## cubic CaRhH₃ (space group Pm3̄m, #221)
r2SCAN results
lowest principal value of ρ_e-ph at 300 K from the r2SCAN functional: 1.93 μΩ-cm
resistivity anisotropy ρ_max/ρ_min (r2SCAN): 1
electrical resistivity due to phonon scattering at 77 K, calculated with Ziman's formula and the r2SCAN functional: 0.14 μΩ-cm
r2SCAN phonon-limited TCR at 300 K: 0.724 % per K
r2SCAN Drude scattering time τ at 300 K: 66.2 fs
ħω_p (r²SCAN): 6.19 eV

## A15 Nb₃Os
r2SCAN results
lowest principal value of ρ_e-ph at 300 K from the r2SCAN functional: 24.06 μΩ-cm
resistivity anisotropy ρ_max/ρ_min (r2SCAN): 1
phonon-limited electrical resistivity at 77 K from the Ziman formula: 3.06 μΩ-cm
r2SCAN phonon-limited TCR at 300 K: 0.37 % per K
r2SCAN Drude scattering time τ at 300 K: 8.8 fs
ħω_p (r²SCAN): 4.80 eV

## hexagonal RhIrB₂ (space group P6̄m2, #187)
r2SCAN results
lowest principal value of ρ_e-ph at 300 K from the r2SCAN functional: 5.49 μΩ-cm
resistivity anisotropy ρ_max/ρ_min (r2SCAN): 1.57
electrical resistivity due to phonon scattering at 77 K, calculated with Ziman's formula and the r2SCAN functional: 0.91 μΩ-cm
relative temperature coefficient of the electron-phonon resistivity, d(ln ρ)/dT, at 300 K: 0.41 % per K
r2SCAN Drude scattering time τ at 300 K: 27.6 fs
ħω_p (r²SCAN): 4.94 eV

## NiRu2Be2Ge (space group P-3m1)
r2SCAN results
lowest principal value of ρ_e-ph at 300 K from the r2SCAN functional: 9.21 μΩ-cm
resistivity anisotropy ρ_max/ρ_min (r2SCAN): 1.48
electrical resistivity due to phonon scattering at 77 K, calculated with Ziman's formula and the r2SCAN functional: 1.39 μΩ-cm
relative temperature coefficient of the electron-phonon resistivity, d(ln ρ)/dT, at 300 K: 0.39 % per K
r2SCAN Drude scattering time τ at 300 K: 13.0 fs
ħω_p (r²SCAN): 6.03 eV

## monoclinic ordered TiGe₀.₅Si₁.₅ (space group C2, #5)
r2SCAN results
lowest principal value of ρ_e-ph at 300 K from the r2SCAN functional: 11.48 μΩ-cm
resistivity anisotropy ρ_max/ρ_min (r2SCAN): 1.13
electrical resistivity due to phonon scattering at 77 K, calculated with Ziman's formula and the r2SCAN functional: 1.00 μΩ-cm
r2SCAN phonon-limited TCR at 300 K: 0.409 % per K
Drude relaxation time at 300 K: 14.3 fs
ħω_p (r²SCAN): 5.24 eV

## rhombohedral Sc₂PS (space group R3̄m, #166)
r2SCAN results
lowest principal value of ρ_e-ph at 300 K from the r2SCAN functional: 14.19 μΩ-cm
resistivity anisotropy ρ_max/ρ_min (r2SCAN): 1.2
electrical resistivity due to phonon scattering at 77 K, calculated with Ziman's formula and the r2SCAN functional: 1.35 μΩ-cm
relative temperature coefficient of the electron-phonon resistivity, d(ln ρ)/dT, at 300 K: 0.398 % per K
r2SCAN Drude scattering time τ at 300 K: 12.7 fs
ħω_p (r²SCAN): 5.07 eV

## delafossite palladium cobaltate (space group R3̄m, #166)
r2SCAN results
lowest principal value of ρ_e-ph at 300 K from the r2SCAN functional: 3.47 μΩ-cm
resistivity anisotropy ρ_max/ρ_min (r2SCAN): 274.82
phonon-limited electrical resistivity at 77 K from the Ziman formula: 0.74 μΩ-cm
r2SCAN phonon-limited TCR at 300 K: 0.38 % per K
r2SCAN Drude scattering time τ at 300 K: 66.1 fs
ħω_p (r²SCAN): 3.77 eV
measured: plasma energy 4.13 eV (in the basal plane, at 295 K, from the optical conductivity, on a single crystal)

## NaRhH3 (space group Pm-3m)
r2SCAN results
lowest principal value of ρ_e-ph at 300 K from the r2SCAN functional: 1.19 μΩ-cm
resistivity anisotropy ρ_max/ρ_min (r2SCAN): 1
electrical resistivity due to phonon scattering at 77 K, calculated with Ziman's formula and the r2SCAN functional: 0.06 μΩ-cm
relative temperature coefficient of the electron-phonon resistivity, d(ln ρ)/dT, at 300 K: 0.82 % per K
r2SCAN Drude scattering time τ at 300 K: 103.3 fs
ħω_p (r²SCAN): 6.31 eV

## cubic Sc₂BeZn (space group Fm3̄m, #225)
r2SCAN results
lowest principal value of ρ_e-ph at 300 K from the r2SCAN functional: 24.08 μΩ-cm
resistivity anisotropy ρ_max/ρ_min (r2SCAN): 1
electrical resistivity due to phonon scattering at 77 K, calculated with Ziman's formula and the r2SCAN functional: 3.02 μΩ-cm
r2SCAN phonon-limited TCR at 300 K: 0.393 % per K
r2SCAN Drude scattering time τ at 300 K: 9.7 fs
ħω_p (r²SCAN): 4.59 eV

## tetragonal Hf₂Cd (space group I4/mmm, #139)
r2SCAN results
lowest principal value of ρ_e-ph at 300 K from the r2SCAN functional: 34.99 μΩ-cm
resistivity anisotropy ρ_max/ρ_min (r2SCAN): 1.77
electrical resistivity due to phonon scattering at 77 K, calculated with Ziman's formula and the r2SCAN functional: 8.23 μΩ-cm
r2SCAN phonon-limited TCR at 300 K: 0.346 % per K
r2SCAN Drude scattering time τ at 300 K: 7.1 fs
ħω_p (r²SCAN): 4.10 eV

## cubic RuOsSi₂ (space group Fm3̄m, #225)
r2SCAN results
lowest principal value of ρ_e-ph at 300 K from the r2SCAN functional: 4.23 μΩ-cm
resistivity anisotropy ρ_max/ρ_min (r2SCAN): 1
phonon-limited electrical resistivity at 77 K from the Ziman formula: 0.63 μΩ-cm
r2SCAN phonon-limited TCR at 300 K: 0.38 % per K
r2SCAN Drude scattering time τ at 300 K: 29.9 fs
ħω_p (r²SCAN): 6.22 eV

## hexagonal Zr₂SnB₂ (space group P6̄m2, #187)
r2SCAN results
lowest principal value of ρ_e-ph at 300 K from the r2SCAN functional: 8.30 μΩ-cm
resistivity anisotropy ρ_max/ρ_min (r2SCAN): 1.65
electrical resistivity due to phonon scattering at 77 K, calculated with Ziman's formula and the r2SCAN functional: 1.14 μΩ-cm
r2SCAN phonon-limited TCR at 300 K: 0.406 % per K
r2SCAN Drude scattering time τ at 300 K: 21.9 fs
ħω_p (r²SCAN): 4.84 eV